Calculated properties

half-Heusler lithium zinc arsenide
functional: HSE06@PBE
calculated energy band gap: 1.55 eV
lab value: band gap 1.51 eV (300 K, optical absorption edge)

Th₂ScB₆C₃ (space group P6/mmm)
functional: r²SCAN
integrated solar absorptance A_sol of an optically flat surface: 49 %
plasmonic quality factor −ε1/ε2 at 633 nm: 0.00
R(633 nm): 41 %
visible light transmittance of a film 10 nm thick: 38 %
reflectance difference between polarizations at 633 nm: 14 points

In₂V₂O₇ (space group C2)
functional: r2SCAN+U
magnetization M: 0.18 μB/atom

SnGe₃Se₈ (space group P4̄)
functional: PET-MAD-S 1.6 (machine-learned potential)
min. optical phonon freq. at Γ (imag. as negative): 41.91 cm⁻¹

Sr₃FeAlO₇ (space group I4mm)
functional: r²SCAN
mass density: 5.25 g/cm3
energy relative to the most stable decomposition products: 16 meV per atom
cohesive energy Ec: 5.48 eV per atom
N(EF): 0.25 per eV per atom

KLa₂IrO₆ (space group P2₁/c)
functional: r²SCAN
volume per atom: 15.0 Å³/atom

CaF2-type nickel disilicide, under 6 GPa pressure
functional: LDA
volume per atom: 12.4 Å³/atom
lab value: NiSi2 (Fm-3m) at ambient pressure: volume 13.17 Å³/atom (diffraction)

La₂Bi₂Ti₃O₁₂ (space group I4/mmm)
functional: r²SCAN
volume per atom: 12.7 Å³/atom

purple plague (AuAl₂) (space group Fm3̄m), under biaxial strain of +2% in the (001) plane
functional: SevenNet-l3i5 (machine-learned potential)
volume per atom: 18.8 Å³/atom
lab value: unstrained AuAl2 (Fm-3m): volume 18.00 Å³/atom (diffraction)

CuPt-ordered InGaAs₂, (112̄0) facet, 10.6 Å slab
functional: HSEsol
calculated energy band gap: 1.27 eV
lab value: Ga0.5In0.5As (alloy): band gap 0.8 eV (polycrystal, 100 K, direct, n = 5e16 to 2.5e18 cm-3, photoconductivity)

TaSiC₂ (space group P6̄m2)
functional: PET-OMat-S (machine-learned potential)
min. optical phonon freq. at Γ (imag. as negative): -218.3 cm⁻¹

K₂Pd₃Ge (space group R3̄m)
functional: r²SCAN
mass density: 6.58 g/cm3
energy relative to the most stable decomposition products: 52 meV per atom
cohesive energy Ec: 3.22 eV per atom
N(EF): 0.41 per eV per atom

Pb2MgWO6 (space group Fm-3m)
functional: r²SCAN
calculated energy band gap: 2.81 eV

MgZnO₂ (space group R3̄m), +3% strain applied along the [112̄0] axis
functional: LDA
strain energy: 6.362 meV per atom
uniaxial stress (+ tensile, − compressive): 7.227 GPa

sodium iodate (space group Pnma)
functional: r2SCAN+rVV10
mass density: 4.60 g/cm3
energy relative to the most stable decomposition products: -95 meV per atom
cohesive energy Ec: 3.24 eV per atom
lab value: density 4.28 g/cm³

MoRuZn (space group I4mm)
functional: r²SCAN
enthalpy of formation: -0.03 eV per atom